DFT results

crystal & space group & system & functional & calculated band gap [eV] & experimental value \\
\hline
luzonite Al$_{0.25}$Ga$_{0.75}$As & No. 215 & - & HSE06 & 1.70 & Al0.25Ga0.75As (alloy, F-43m): band gap 1.81 eV (film, 300 K, direct, reflectivity) \\
potassium thallium oxide KTlO$_{2}$ & No. 166 & - & r2SCAN & 1.34 & - \\
zinc thorium nitride ZnThN$_{2}$ & No. 166 & - & HSE06 & 3.07 & - \\
Zr2N2S & P-3m1 & - & HSE06 & 1.42 & Zr2N2S (P63/mmc): optical gap 2.9 eV (film, nanostructure, 99 nm, ellipsometry) \\
α-Ga2O3 & R-3c & - & HSE06 & 4.64 & band gap 5.1 eV (α, corundum) \\
Rb3BAs2 & C2/c & - & HSEsol & 2.03 & - \\
magnesium zinc phosphide Mg$_{2}$ZnP$_{2}$ & No. 156 & - & DD-RSH-CAM with spin-orbit coupling & 1.74 & - \\
manganese iron oxide MnFe$_{2}$O$_{4}$ & No. 24 & - & r2SCAN+U & 1.08 & MnFe2O4 (Fd-3m): optical gap 1.5 eV (nanostructure, 6 nm, diffuse reflectance) \\
RaIBr & No. 62 & - & HSE06 & 4.69 & - \\
AlBN$_{2}$ & No. 44 & - & HSE06 & 3.52 & - \\
Al & - & 4.5 GPa & PBE & 0.00 & Al (Fm-3m) at ambient pressure: band gap 0 eV (a metal, no gap) \\
VTaNbC3 & I4mm & - & PBEsol & 0.00 & - \\
rubidium copper indium hydride Rb$_{2}$CuInH$_{4}$ & No. 38 & - & r2SCAN & 0.00 & - \\
3C-SiC & - & under uniaxial strain of +1% in the [001] direction & PBE & 1.31 & unstrained SiC (3C, F-43m): band gap 2.39 eV (298 K) \\
ordered Ga$_{0.5}$In$_{0.5}$N & No. 156 & - & PBEsol & 0.31 & Ga0.5In0.5N (alloy, wurtzite, P63mc): band gap 1.75 eV (film, 295 K, optical absorption) \\
RbTlH$_{2}$S$_{2}$ & No. 87 & - & HSE06 & 3.00 & - \\